TaNi3Pt4 (space group I4/mmm) by r2SCAN → average energy of a set of vacancies 1.11 eV
TiSbS4 (space group P2/m) by r2SCAN+rVV10 → calculated single-layer band gap 0.00 eV
monoclinic Ba3SnP3 (space group P2_1/c, #14) by r2SCAN+rVV10 → per-axis rms displacement of Ba atoms from equilibrium at 298 K 0.123 Å, per-axis rms displacement of Sn atoms from equilibrium at 298 K 0.094 Å, per-axis rms displacement of P atoms from equilibrium at 298 K 0.115 Å
Hf3ZrO8 (space group P-1), interstitial O by r2SCAN with HSE06 band edges → E(+/2+) - E_VBM 0.67 eV, E_CBM - E(+/2+) 4.85 eV, E(0/+) - E_VBM 0.99 eV, E_CBM - E(0/+) 4.52 eV, E(2-/0) - E_VBM 2.29 eV, E_CBM - E(2-/0) 3.22 eV
tetragonal Cu2AuIn (space group P4/mmm, #123) by LDA → average DOS within approximately ±0.2 eV of the Fermi level 0.262 states/eV per atom, mean carrier speed at the Fermi energy 11.20 10⁵ m/s
hexagonal TaS2(0001) deposited on B1 LiF(100) by r2SCAN+rVV10 (remark: this method failed a lab check: work of separation) → work of separation W_sep 0.293 J m-2
Sr3PN (space group Pm-3m), electrons by HSE06+SOC → Seebeck coefficient (1e+18 cm⁻³ doping, 600 K) -522 μV/K, Seebeck coefficient (1e+19 cm⁻³ doping, 600 K) -326 μV/K, Seebeck coefficient (1e+20 cm⁻³ doping, 600 K) -150 μV/K, Seebeck coefficient (1e+21 cm⁻³ doping, 600 K) -50 μV/K
triclinic C15H12BF4N3O (space group P-1, #2) by r2SCAN+rVV10 → electron occupation of the 2p subshell per carbon atom 2.7, C 2p-band center vs. VBM (occupied states) -4.94 eV, electron occupation of the 1s subshell per hydrogen atom 0.6, H 1s-band center vs. VBM (occupied states) -6.12 eV, electron occupation of the 2p subshell per boron atom 0.8, B 2p-band center vs. VBM (occupied states) -6.49 eV
tetragonal Ti3Rh2Au (space group P4/mmm, #123) by r2SCAN+SOC → orbital moment of Rh for c-axis magnetisation 0.000 Bohr magnetons, orbital moment of Au for c-axis magnetisation 0.008 Bohr magnetons, Rh orbital moment for magnetization along the a axis 0.002 Bohr magnetons, Au orbital moment for magnetization along the a axis -0.003 Bohr magnetons
orthorhombic IrAgGa4 (space group Cmmm, #65) by r2SCAN → calculated band-gap energy 0.0 eV
hexagonal YbZnIn (space group P6_3/mmc, #194) by r2SCAN → electron occupation of the 5s subshell per indium atom 1.1, centroid of the occupied In 5s PDOS (EF = 0) -5.93 eV, electron occupation of the 5p subshell per indium atom 2.7, centroid of the occupied In 5p PDOS (EF = 0) -2.18 eV
trigonal Sc2Pd3Zn (space group P-3m1, #164) by r2SCAN → unscreened intraband plasma energy 4.73 eV, lowest of the three principal unscreened plasma energies 4.57 eV, lowest plasmon frequency 11.63 eV, localized surface plasmon resonance quality factor −ε1/ε2 at 633 nm 0.83, solar absorptance of an opaque sample 35 %, light transmittance τv of a 10 nm layer 54 %
Sc6AsP2Se3 (space group C2/m) by r2SCAN → EFG tensor eigenvalue Vzz for As 0.52 ×10²¹ V/m², As quadrupolar asymmetry parameter ηQ 0.60, magnitude of CQ(As) 3.92 MHz, As NQR frequency ν_NQR (highest line) 2.07 MHz, EFG tensor eigenvalue Vzz for P -0.13 ×10²¹ V/m², P quadrupolar asymmetry parameter ηQ 0.96
rhombohedral Ta2Cr3Co (space group R-3m, #166) by r2SCAN → θCW 516 K
Rh2CrSi (space group I4/mmm) by r2SCAN → minimum Rh–Cr interatomic distance 2.60 Å, minimum Rh–Si interatomic distance 2.60 Å
cubic perovskite BZO by BSE on r2SCAN → O K-edge XLD 0.00 Mb, Bethe-Salpeter exciton binding energy Eb of the first O 1s absorption peak 0.0 eV
tetragonal AgMg2InTe4 (space group I-42m, #121), Mg-on-In antisite, in the growth limit that most favours this defect by r2SCAN+rVV10 with HSE06 band edges → formation energy with the Fermi level at midgap 0.26 eV
hexagonal BaGeSi3O9 (space group P-6c2, #188) by r2SCAN (remark: signs depend on the cell's orientation) → electronic contribution to the Pockels coefficient r22 -0.27 pm/V
Y3GeN2 (space group P63/mmc) by r2SCAN → transport spin polarisation Pt (negative for minority spin) 0.00 %, ħω_p (minimum over directions) 1.31 eV, largest principal plasma frequency 4.07 eV, ρ × λ 29.7 10⁻¹⁶ Ω m², ρλ along the best axis 21.1 10⁻¹⁶ Ω m², resistivity scaling figure of merit ρ0 × λ (worst axis) 158.3 10⁻¹⁶ Ω m²
orthorhombic La2AlSi3 (space group Imm2, #44) by r2SCAN → calculated band-gap energy 0.0 eV
orthorhombic Mg2OS (010) surface (space group Pmmn, #59), outermost layer Mg2OS, subsurface Mg2OS, from the bulk band edges by HSE06 → surface EA 0.9 eV
hexagonal palladium silicide (Pd2Si) (space group P-62m, #189), electrons as charge carriers by r2SCAN+SOC (remark: The undoped crystal's own electrons and holes change the coefficient by 10 μV/K or more up to 10²¹ per cm³ at 300 K, up to 10²¹ at 600 K and up to 10²¹ at 900 K, and the second set's often at heavier doping and lower temperature too. Those values, of which some even have their sign reversed, hang on the overlap, and on giving electrons and holes the same relaxation time. HSE06 gives these bands no gap) → Seebeck coefficient (1e+18 cm⁻³ doping, 900 K) 16 μV/K, Seebeck coefficient (1e+19 cm⁻³ doping, 900 K) 16 μV/K, Seebeck coefficient (1e+20 cm⁻³ doping, 900 K) 16 μV/K, Seebeck coefficient (1e+21 cm⁻³ doping, 900 K) 16 μV/K
TmCo2Ge2 (space group I4/mmm) by r2SCAN → hyperbolic window width 0.00 eV, average imaginary part of the interband relative permittivity (800–2500 nm) 34
MgTa2O6 (space group P42/mnm) by HSE06 → calculated minimum direct band gap 4.48 eV, calculated band-gap energy (incl. SOC) 4.45 eV; vs measured: optical gap 4.28 eV (at an unstated temperature, from the absorption edge in transmission, on a single crystal), band gap 4.28 eV (absorption edge in optical transmission)